tetragonal NaBaZr2F11 (space group #88) / DFT-r2SCAN / hull distance 0.0 meV per atom / atomisation energy per atom 5.62 eV atom⁻¹ / crystallographic density D_x 4.59 g cm⁻³
tetragonal Ag3CuS2 (space group #88) / r2SCAN with spin–orbit coupling (remark: The undoped crystal's own electrons and holes change the coefficient by 10 μV/K or more up to 10¹⁸ per cm³ at 900 K, and the second set's often at heavier doping and lower temperature too. Those values hang on the gap, and on giving electrons and holes the same relaxation time. r2SCAN usually makes a gap too narrow. HSE06 gives these bands a gap of 1.94 eV) / a-axis electrical conductivity per relaxation time σ/τ of the undoped material at 900 K 0.0051 ×10¹⁸ per Ω m s / σ_c/τ (undoped, 900 K) 0.0048 ×10¹⁸ per Ω m s
NaIn2S3 (space group P-3m1) / DFT-r2SCAN / crystallographic density D_x 4.52 g cm⁻³ / E_hull (compound itself excluded from the hull) 60 meV per atom / atomisation energy per atom 3.37 eV atom⁻¹ / DOS at the Fermi level 0.19 per eV per atom
NdAl3(BO3)4 (space group R32) / r2SCANh (remark: without LO-TO splitting) / highest-frequency Γ mode without LO–TO splitting 1384 cm⁻¹; vs observed: highest zone-centre phonon = 1367 cm⁻¹ (powder, IR absorption in KBr)
hexagonal Sn7Cl2F12 (space group #174) / DFT-r2SCAN / hull distance 68 meV per atom / atomisation energy per atom 3.89 eV atom⁻¹ / crystallographic density D_x 5.10 g cm⁻³ / formation energy with SOC -2.162 eV atom⁻¹
hexagonal NiAuO2 (space group #194) / r2SCAN+U / shear modulus of elasticity 49.5 GPa / modulus of elasticity in tension 135 GPa / Poisson's coefficient ν 0.37 / crystallographic density D_x 10.3 g cm⁻³ / K 158 GPa / elastic anisotropy index Aᵁ 2.0
tetragonal YSbTe4 (space group #129) / optB86b-vdW / crystallographic density D_x 6.73 g cm⁻³ / E_hull (compound itself excluded from the hull) 37 meV per atom / DOS at the Fermi level 0.29 per eV per atom
tetragonal thorium tetraboride (space group #127), element: Th / r2SCAN, harmonic / square root of the one-axis MSD of thorium atoms at 298 K calculated with the r²SCAN functional 0.052 Å
trigonal Hf5TaSiC3 (space group #156) / DFT-HSE06 / near-Fermi-level density of states (DOS, window half-width ≈ 0.2 eV) 0.297 states/eV per atom
tetragonal Ti5SnSb2 (space group #140) / DFT-r2SCAN / EFG V_zz (Sn) 11.8 ×10²¹ V/m² / tin electric field gradient (EFG) asymmetry parameter 0.00 / EFG V_zz (Sb) 14.2 ×10²¹ V/m² / antimony electric field gradient (EFG) asymmetry parameter 0.51 / Sb quadrupolar coupling constant C_Q (absolute value) 187 MHz / highest NQR transition frequency for Sb 53.5 MHz
trigonal Gd2PuO6 (space group #164) / DFT-r2SCAN / effective mass of electrons 33.00 m₀
monoclinic GaC4N2H4Cl3 (space group #15), conduction electrons / HSE06 with spin–orbit coupling / (S²σ/τ)_max at T = 300 K 6.7 ×10¹⁰ W/(m K² s) / (S²σ/τ)_max at T = 600 K 7.7 ×10¹⁰ W/(m K² s) / (S²σ/τ)_max at T = 900 K 6.9 ×10¹⁰ W/(m K² s)
monoclinic Ag2HgSiTe3Se (space group #8) / r2SCAN and r2SCAN+rVV10 / total (electronic + ionic) dielectric constant 14.4
Ca2Bi (space group I4/mmm) / r2SCAN+rVV10 / lattice vibrational free energy at 50 K 21 meV per atom / lattice vibrational free energy at 100 K 15 meV per atom / lattice vibrational free energy at 200 K -11 meV per atom / lattice vibrational free energy at 298 K -49 meV per atom / lattice vibrational free energy at 600 K -209 meV per atom / lattice vibrational free energy at 1000 K -481 meV per atom
monoclinic SrPtAs2 (space group #10) / DFT-HSE06 / lowest ω_opt(Γ) (< 0 if imaginary) 81.76 cm⁻¹
rhombohedral arsenic(III) oxide (space group #161) / DFT-r2SCAN / crystallographic density D_x 4.25 g cm⁻³ / atomisation energy per atom 4.02 eV atom⁻¹; vs observed: As2O3 (amorphous): density = 3738 kg/m³, or 3.738 g/cm³ (298 K); As2O3 (phase not stated): cohesive energy = 4.16 eV per atom (heats of formation)
A15 W3Si, neutral W-site vacancy (V_{W}), 32-atom supercell / HISS / near-Fermi-level density of states (DOS, window half-width ≈ 0.4 eV) 0.335 states/eV per atom
hexagonal Sc3Ru2PdGa3 (space group #189) / DFT-r2SCAN / bulk modulus B 129 GPa
orthorhombic Sr2Pd2Bi3 (space group #63) / r2SCAN+rVV10 / N(E_F) including spin-orbit coupling 0.39 per eV per atom
orthorhombic SrGa2Te2Se2 (space group #66) / HSEsol / computed band gap 1.76 eV
tetragonal RhSn2 (space group #140) / PBEsol+DMFT / largest lasting magnetic moment of any d shell in the paramagnetic regime 0.052 μB / largest instantaneous d-shell moment m_inst 1.154 μB / quasiparticle mass enhancement factor m*/m_b 1.062
monoclinic NaUVO5 (space group #15) / r2SCAN+U / heat of formation -2.84 eV atom⁻¹
trigonal AgNi3O2F6 (space group #164) / r2SCAN+U / distance between the nearest nickel and oxygen atoms 1.87 Å / distance between the nearest nickel and fluorine atoms 1.97 Å / distance between the nearest silver and fluorine atoms 2.28 Å
rock salt lead selenide (space group #225), Tl at the Pb position (Tl_{Pb}), growth conditions giving the lowest defect formation energy / r2SCAN+rVV10 with HSE06 band edges / formation energy (charge 0, Fermi level at VBM) 0.18 eV / formation energy (charge -1, Fermi level at VBM) 0.18 eV